DFT-HSE06 run on Li2InGaS3Se (space group P1) (remark: doubtful: it includes the strain energy of another functional's geometry) finished: enthalpy of mixing ΔH_mix from the C2 end members Li2In2S3Se and Li2Ga2S3Se = 1.330 meV per atom
r2SCAN with HSE06 band edges run on KSrCoH6 (space group F-43m, No. 216), point defect V_H, in equilibrium with the phases into which the crystal would decompose finished: defect formation energy at mid-gap = 0.71 eV
DFT-HSE06 run on Ga2Al3N5 (space group C2/m, No. 12) finished: calculated largest spacing between adjacent energy levels near the Fermi level = 3.874 eV, calculated HOMO-LUMO gap = 3.874 eV [experimental value: Al0.6Ga0.4N (alloy, wurtzite, P63mc): band gap = 4.72 eV (film, 295 K, optical transmission)]
r2SCAN+rVV10 run on Li2BaSiSe4 (space group I-42m, No. 121) finished: closest Si–Se contact distance = 2.28 angstrom, closest Li–Se contact distance = 2.63 angstrom, closest Ba–Se contact distance = 3.30 angstrom
DFT-HSE06 run on SrPtGa (space group P63/mmc, No. 194), point defect Cd_Ga, 1 in 8 finished: DOS within ~0.4 eV of E_F = 0.468 states/eV per atom
r2SCAN+rVV10 run on Cs2SiTeSeS (space group C2/m, No. 12) finished: Bader partial charge averaged over Cs sites = 0.80 e, Bader partial charge averaged over Si sites = 2.05 e, Bader partial charge averaged over Te sites = -0.91 e, Bader partial charge averaged over Se sites = -1.31 e, Bader partial charge averaged over S sites = -1.42 e
DFT-r2SCAN run on silver aluminum oxide (space group Pna21, No. 33) finished: calculated band gap = 1.3 eV [experimental value: band gap = 2.95 eV (orthorhombic β)]
DFT-r2SCAN run on LiAg2VO4 (space group I-4, No. 82) finished: energy above hull (E_hull) = 10 meV per atom, cohesive energy = 4.60 eV/atom, density = 5.34 g/cm^3
r2SCAN+U run on MnSbO4 (space group I41md, No. 109) finished: E_f = -1.8 eV/atom
DFT-r2SCAN run on W3Mn20C6 (space group R-3m, No. 166) finished: net magnetic moment μ = 0.0 μB/atom
MACE-MPA-0 (machine-learned potential) run on IrPdGe4 (space group P4/mmm, No. 123) finished: Voigt–Reuss–Hill shear modulus = 15.60 GPa, Young's modulus (Voigt–Reuss–Hill average) = 44.78 GPa, elastic constant C11 = 134.4 GPa, elastic constant C12 = 105.0 GPa, elastic constant C13 = 104.6 GPa, elastic constant C33 = 137.3 GPa
r2SCAN with HSE06 band edges run on Ti2Cu3 on a 3C-SiC (001) substrate (remark: this method failed its lab check) finished: φ_Bn = -0.25 eV, φ_Bp = 2.47 eV